Calculated properties

1. low-temperature Ag7PS6 argyrodite, F on the S site, 12b position, fractional coordinates 0.11, 0.62, 0.12: r2SCAN with HSE06 band edges transition level above valence band (+1/-1) 1.40 eV, transition level below conduction band (+1/-1) 0.57 eV
2. a-Si4N2O5, Y on the Si site, site-to-site average: hybrid DFT (HSE06) (remark: this method missed its lab check in oxides; a learned potential made the glass; HSE06 spreads holes too much in silica; only 3 of 6 sites gave a value) vertical level above valence band (charge -1 to 0) 0.32 eV, vertical level below conduction band (charge -1 to 0) 5.25 eV
3. rhombohedral rubidium metaborate in R-3c, p-type carriers: r2SCAN+SOC (remark: The holes are so heavy that they may hop rather than move in bands, which the calculation assumes) Seebeck coefficient at 300 K (doping 1e+18 per cm³) 729 μV/K, Seebeck coefficient at 300 K (doping 1e+19 per cm³) 530 μV/K, Seebeck coefficient at 300 K (doping 1e+20 per cm³) 335 μV/K, Seebeck coefficient at 300 K (doping 1e+21 per cm³) 155 μV/K
4. tetragonal Au5Cu4Ge in P4/mmm: DFT (r2SCAN) lattice constant a 3.101 Å, lattice constant c 15.84 Å, density 14.29 g/cm³, mean distance to the nearest neighbour 2.684 Å, shortest distance between two atoms 2.654 Å
5. rhombohedral Cl6LaLiNa2 in R3: r2SCAN+rVV10 field gradient Vzz (Li) 0.009 ×10²¹ V/m², field gradient's asymmetry (Li) 0.00, quadrupole coupling size (Li) 0.0086 MHz, highest NQR line (Li) 0.0043 MHz, field gradient Vzz (La) 2.09 ×10²¹ V/m², field gradient's asymmetry (La) 0.00
6. Mo2C in P-31m, (11-21) surface: DFT (r2SCAN) surface energy 2.50 J/m2
7. monolayer BiOI on Zn(0001): r2SCAN+rVV10 unrelaxed work of separation 0.305 J/m², spacing 3.52 Å, work function of the contact 4.34 eV, change of vacuum level on adding the sheet 0.111 eV
8. monoclinic CdH2O7P2 in C2/c: DFT (r2SCAN) shear modulus 27.8 GPa, Young's modulus 71.7 GPa, Poisson ratio 0.29, density 3.50 g/cm³, hydrostatic bulk modulus 52.9 GPa, universal anisotropy index 1.5
9. rhombohedral Co2LaSi in R-3m: HISS lowest optical phonon at the zone centre (negative if imaginary) 78.02 cm⁻¹
10. rhombohedral C3NTi8 in R-3m: DFT (r2SCAN) density 4.56 g/cm³, energy above competing phases 14 meV/atom, cohesive energy 6.34 eV/atom, states at Fermi level 0.34 per eV per atom
11. orthorhombic BaGa3Rh2 in Cmcm: DFT (r2SCAN) mean interband ε2 from 800 to 2500 nm 39
12. monoclinic ordered Zr0.5Ti0.5Te2 in P2/m: r2SCAN+D3(BJ) lattice constant a 6.606 Å, lattice constant b 3.882 Å, lattice constant c 6.747 Å, density 6.233 g/cm³, mean distance to the nearest neighbour 2.806 Å, β of the conventional cell 90.06 °; vs observed: c = 6.55 Å (X-ray diffraction, on the paper's own axes)
13. CsNa2AlSb2 in Ibam: r2SCAN+rVV10 quadrupole coupling size (Na) 3.74 MHz, highest NQR line (Na) 1.93 MHz, field gradient Vzz (Al) -0.47 ×10²¹ V/m², field gradient's asymmetry (Al) 0.96, quadrupole coupling size (Al) 1.66 MHz, highest NQR line (Al) 0.442 MHz
14. tetragonal Al3GaLa in I4mm: DFT (r2SCAN) states at the Fermi level per eV per atom of its element (La 5d) 0.79, states at the Fermi level per eV per atom of its element (La 4f) 0.17, states at the Fermi level per eV per atom of its element (Ga 4s) 0.14, states at the Fermi level per eV per atom of its element (Ga 4p) 0.29, states at the Fermi level per eV per atom of its element (Al 3p) 0.23
15. huntite-type holmium aluminium borate, (10-11) surface plane, O-terminated, with O and B beneath and, on the other side, O-terminated, with O and Al beneath: DFT (r2SCAN) mean surface energy 1.03 J/m², filled surface states above valence top 1.07 eV, empty surface states below conduction bottom 0.21 eV, mean tensile surface stress averaged over directions 3.1 N/m
16. orthorhombic F6MgRbRh in Imma: DFT (r2SCAN) electron density of states mass 6.4 m_e, effective density of conduction states at 300 K 4.1e+20 per cm³, distance to the next conduction band 0.82 eV, hole mass 5.6 m_e, hole density of states mass 8.3 m_e, effective density of valence states at 300 K 5.9e+20 per cm³
17. orthorhombic NH4MnPO4·H2O in Pnma: r2SCAN+U+rVV10 hole mass (along b) 3.1 m_e, hole mass (along c) 34 m_e
18. rhombohedral Ag2Al3Cu2 in R3m, neutral vacancy on the Ag sublattice (next to 9 Ag and 3 Cu), relative to the pure elements, supercell of 28 atoms: hybrid DFT (HSE06) (remark: doubtful: it includes the strain energy of another functional's geometry) formation energy 0.79 eV
19. amorphous As32Ge10S58: r2SCAN+rVV10 (remark: a learned potential made the glass; this method failed its lab check; its conductivities tend to be low) Allen-Feldman thermal conductivity (600 K) 0.195 W/(m K)
20. trigonal Al2Ge2Sr in P-3m1, negative charge carriers (e⁻): r2SCAN+SOC (remark: The undoped crystal's own electrons and holes change the coefficient by 10 μV/K or more up to 10²⁰ per cm³ at 300 K, up to 10²⁰ at 600 K and up to 10²⁰ at 900 K, and the second set's often at heavier doping and lower temperature too. Those values hang on the overlap, and on giving electrons and holes the same relaxation time. r2SCAN can close a real gap. HSE06 gives these bands no gap) highest power factor over relaxation time (with a coefficient of at least 100 microvolt per K, 900 K) 70 ×10¹⁰ W/(m K² s)
21. rhombohedral SbSe3Si in R-3: r2SCAN+rVV10 mean Bader basin volume (Sb) 22.6 Å³, mean Bader basin volume (Si) 10.8 Å³, mean Bader basin volume (Se) 32.9 Å³
22. rhombohedral As4CdGa4S in R3m: DFT (r2SCAN) mean Bader basin volume (Cd) 21.4 Å³, mean Bader basin volume (Ga) 16.5 Å³, mean Bader basin volume (As) 29.2 Å³, mean Bader basin volume (S) 27.7 Å³
23. trigonal ordered Sn0.5Ge0.5 in P-3m1: vdW-DF3-opt1 density of states within about 0.2 eV of the Fermi level 0.234 states/eV per atom, mean Fermi velocity 4.396 10⁵ m/s
24. Cu3Au-type Pt3V, (111) surface plane: DFT (r2SCAN) work function 5.33 eV
25. LaLuO3 in Pnma, F on O's site, site 4c at 0.45 0.25 0.62, in the growth that favours it most: r2SCAN with HSE06 band edges (remark: further charges may be stable) formation energy with Fermi level in mid gap -0.57 eV
26. monoclinic BO3Sb in P2_1/c, for T = 300 K: r2SCAN+rVV10 lattice thermal conductivity within one 100 nm grain (a) 2.1 W/(m K), lattice thermal conductivity within one 100 nm grain (b) 1.4 W/(m K), lattice thermal conductivity within one 100 nm grain (c) 1.7 W/(m K)
27. orthorhombic Br3CsIn in Imm2, under biaxial strain of -4.5% in the (001) plane, other dimensions fixed: DFT (r2SCAN) lowest optical phonon at the zone centre (negative if imaginary) 19.91 cm⁻¹, mean electronic relative permittivity 3.018, long-wavelength refractive index (mean over directions) 1.737
28. triclinic ordered TcSe0.5S1.5 in P-1: r2SCAN+rVV10 energy above hull 5 meV/atom, cohesive energy 4.91 eV/atom, density 5.44 g/cm³
29. orthorhombic Ba3F10Hf in Cmcm, O on the F site, 8g site at (0.16, 0.6, 0.25): hybrid DFT (HSE06) transition level above valence band (+2/+1) 1.23 eV, transition level below conduction band (+2/+1) 7.72 eV, transition level above valence band (+1/0) 2.31 eV, transition level below conduction band (+1/0) 6.65 eV, transition level above valence band (0/-1) 4.11 eV, transition level below conduction band (0/-1) 4.85 eV
30. zinc-blende Si0.5Ge0.5, complex formed by Ga on the Si site and Sb on the Si site, alloy in an ordered configuration: hybrid DFT (HSE06) binding energy (positive if they attract) (Fermi level at the valence band's top) 0.29 eV, binding energy (positive if they attract) (Fermi level at mid-gap) 0.29 eV, binding energy (positive if they attract) (Fermi level at the conduction band's bottom) 0.29 eV, binding energy (positive if they attract) (between neutral defects) 1.38 eV
31. Rb2SbBrCl6 in P-1: r2SCAN+rVV10 formation energy -1.43 eV/atom
32. monoclinic AuInSr3 in C2/m: DFT (r2SCAN) bulk modulus 26 GPa